First-principles data

rVV10 predicts that YGaTe$_3$ in Cmc2$_1$ has a highest zone-centre vibration of the computed cell of 205.8 cm⁻¹.
r2SCAN meta-GGA gives Nb3VMn8 in P1 a shear modulus of 89.4 GPa, a Young's modulus of 207 GPa, a Poisson ratio of 0.16, a density of 7.35 g/cm³, a hydrostatic bulk modulus of 102 GPa and a universal anisotropy index of 0.04.
r2SCAN meta-GGA gives LaAuGa2Al4 in P4/mmm an elastic constant (C11) of 147 GPa, an elastic constant (C12) of 54.3 GPa, an elastic constant (C13) of 65.1 GPa, an elastic constant (C33) of 157 GPa, an elastic constant (C44) of 67.0 GPa and an elastic constant (C66) of 48.5 GPa.
r2SCAN+rVV10 shifted to the HSE06 gap gives RbNa$_2$Ag$_3$Sb$_2$ in R$\bar{3}$m a computed onset above band gap of 0.02 eV, an onset of direct absorption at 10 per μm of 1.75 eV, a direct absorption at 589 nm of 27 per μm and an efficiency of an ideal solar cell 0.5 μm thick by direct absorption of 30.3 %.
r2SCAN meta-GGA gives Ti$_3$TaAl$_2$ in P$\bar{3}$m1 a mean interband ε2 from 800 to 2500 nm of 32.
GGA-PBEsol predicts that hafnium on the scandium site in ScZrTe in P4/nmm (1 of 8 replaced) has a substitution energy of 0.98 eV.
r2SCAN meta-GGA gives EuPd$_2$Cu$_3$ in P6/mmm a plasma frequency of 4.49 eV, a rms Fermi velocity of 3.85 ×10⁵ m/s, a resistivity times mean free path of 13.1 ×10⁻¹⁶ Ω m², a lowest plasma frequency of 4.32 eV, a highest plasma frequency of 4.57 eV and a resistivity times mean free path along best axis of 12.4 ×10⁻¹⁶ Ω m².
r2SCAN+SOC predicts that holes in Nd$_2$BiN in P4/nmm (remark: The undoped crystal's own electrons and holes change the coefficient by 10 μV/K or more up to 10²⁰ per cm³ at 300 K, up to 10²¹ at 600 K and up to 10²¹ at 900 K, and the second set's often at heavier doping and lower temperature too. Those values, of which some even have their sign reversed, hang on the overlap, and on giving electrons and holes the same relaxation time. r2SCAN can close a real gap. In the DFT code and without spin-orbit coupling, HSE06 gives these bands no gap) has a Seebeck coefficient at 900 K (doping 1e+18 per cm³) of -5 μV/K, a Seebeck coefficient at 900 K (doping 1e+19 per cm³) of -3 μV/K, a Seebeck coefficient at 900 K (doping 1e+20 per cm³) of 7 μV/K and a Seebeck coefficient at 900 K (doping 1e+21 per cm³) of 66 μV/K.
r2SCAN meta-GGA predicts that CaLaGa$_3$O$_7$ in Cmm2 has a volume of 13.9 Å³ per atom.
HSE06+SOC predicts that holes in NaAlSiO$_4$ in P2$_1$3 (remark: The holes are so heavy that they may hop rather than move in bands, which the calculation assumes) has a Seebeck coefficient at 600 K (doping 1e+18 per cm³) of 872 μV/K, a Seebeck coefficient at 600 K (doping 1e+19 per cm³) of 673 μV/K, a Seebeck coefficient at 600 K (doping 1e+20 per cm³) of 474 μV/K and a Seebeck coefficient at 600 K (doping 1e+21 per cm³) of 275 μV/K.
r2SCAN+U gives LiPbMnCl$_6$ in P$\bar{3}$1c a states at Fermi level with spin-orbit coupling of 0.37 per eV per atom.
r2SCAN meta-GGA gives Mn2O(PO4) in C2/c a density of 4.01 g/cm³, an energy above competing phases of 20 meV/atom and a cohesive energy of 5.25 eV/atom.
r2SCAN+rVV10 predicts that ordered Zr$_{0.75}$Ti$_{0.25}$O$_2$ in P2$_1$ has an energy of formation of -3.66 eV per atom.
mBEEF gives V2TiSi2C5 in P3m1 (-0.5% biaxial strain in the (0001) plane) an energy relative to the unstrained cell of 0.793 meV/atom and a mean in-plane stress, positive in tension of -2.152 GPa.
r2SCAN meta-GGA gives CaCuN in P4/mmm an interband ε2 (0.5 eV) of 6.3, an interband ε2 (0.75 eV) of 6.9, an interband ε2 (1 eV) of 6.0, an interband ε2 (1.25 eV) of 6.1, an interband ε2 (1.5 eV) of 6.3 and an interband ε2 (2 eV) of 4.7.
r2SCAN meta-GGA gives Pd$_3$Zn in I4/mmm a nearest neighbours (Pd–Pd) of 2.73 Å and a nearest neighbours (Pd–Zn) of 2.73 Å.
r2SCAN+U+rVV10 gives V$_3$TeI$_4$Br$_3$ in P1 an energy above hull of 141 meV/atom, a density of 5.02 g/cm³ and a formation energy with spin-orbit coupling of -0.678 eV/atom.
r2SCAN meta-GGA gives LaVSn in P4/nmm (remark: metallic, and in good metals electrons carry most of the heat) a bulk over shear modulus of 1.93, a longitudinal sound speed of 4.04 km/s, a transverse sound speed of 2.24 km/s, a mean sound speed of 2.49 km/s, a Debye temperature of 246 K and a minimum lattice thermal conductivity of 0.52 W/(m K).
GGA-PBEsol predicts that RuFeP$_4$ in P2/m has a volume of 13.3 Å³ per atom.
r2SCAN meta-GGA predicts that SrLa3VO8 in Cmcm (remark: has imaginary modes; without LO-TO splitting) has a top optical phonon of 866 cm⁻¹.
r2SCAN+U+rVV10 predicts that NiFeHfO5 in Pca21 has an energy of formation of -2.25 eV per atom.
r2SCAN meta-GGA gives Y3Ru3Ga in Cmcm a plasma frequency of 2.67 eV, a rms Fermi velocity of 3.14 ×10⁵ m/s, a resistivity times mean free path of 23.2 ×10⁻¹⁶ Ω m², a lowest plasma frequency of 2.41 eV, a highest plasma frequency of 2.88 eV and a resistivity times mean free path along best axis of 17.8 ×10⁻¹⁶ Ω m².
GGA-PBEsol gives Pb2AlTaO6 in R-3 a lowest optical phonon at the zone centre (negative if imaginary) of 30.93 cm⁻¹, a mean electronic relative permittivity of 6.568, a long-wavelength refractive index (mean over directions) of 2.563 and a birefringence (extraordinary less ordinary index) of 0.000.
r2SCAN+rVV10 gives gallium-silicon-antimony-tellurium glass (27 at.% Ga, 19 at.% Si, 8 at.% Sb and 46 at.% Te) (remark: a learned potential made the glass; this method failed its lab check; its conductivities tend to be low) a Allen-Feldman thermal conductivity (600 K) of 0.159 W/(m K).
r2SCAN meta-GGA gives NaInS$_2$ in R$\bar{3}$m a mean phonon frequency (Na) of 153 cm-1, a mean phonon frequency (In) of 118 cm-1 and a mean phonon frequency (S) of 222 cm-1.
HSE06+SOC gives holes in AgCd2AlO4 in I-42m a Seebeck coefficient at 900 K (doping 1e+18 per cm³) of 800 μV/K, a Seebeck coefficient at 900 K (doping 1e+19 per cm³) of 622 μV/K, a Seebeck coefficient at 900 K (doping 1e+20 per cm³) of 424 μV/K and a Seebeck coefficient at 900 K (doping 1e+21 per cm³) of 225 μV/K.
DFT-LDA predicts that Pb$_4$SnS$_3$Se$_2$ in I4mm has a lowest optical phonon at the zone centre (negative if imaginary) of 25.64 cm⁻¹.
r2SCAN+rVV10 predicts that Bi$_2$Te$_3$ in C2/m has a gap slope with pressure of -167 meV/GPa, a computed gap slope with log volume of 3.55 eV, a computed least direct gap slope with log volume of 2.94 eV and a hydrostatic bulk modulus of 21.2 GPa. Measurements on Bi2Te3 (R-3m) find a pressure slope of the gap of -20 meV/GPa and a bulk modulus of 37.4 GPa (at room temperature).
r2SCAN meta-GGA predicts that Sc$_2$MnAl$_3$ in P6$_3$/mmc has a states at the Fermi level of 0.55 per eV per atom.
r2SCAN+U gives V$_2$MoO$_6$ in P4$_2$/mnm a net moment of 0.44 μB per atom.
r2SCAN with HSE06 band edges gives a sulfur-on-germanium antisite in Ag$_2$GeS$_3$ in Cmc2$_1$ (remark: further charges may be stable) a zero phonon line (hole capture at charge -1) of 1.06 eV, a relaxation energy (hole capture at charge -1) of 0.21 eV, a mean phonon energy (hole capture at charge -1) of 26 meV, a lower bound on the Huang Rhys factor (hole capture at charge -1) of 7.9, a classical barrier to nonradiative capture (hole capture at charge -1) of 0.86 eV and an emission peak if radiative (hole capture at charge -1) of 0.85 eV.
r2SCAN meta-GGA predicts that Cs2NiFe(CN)6 in Fm-3m has an electron density of states mass of 8.8 m_e, an effective density of conduction states at 300 K of 6.6e+20 per cm³, a distance to the next conduction band of its spin of 0.00 eV, a distance to the conduction bottom of the other spin of 1.50 eV, a hole mass of 4.3 m_e and a hole density of states mass of 14 m_e.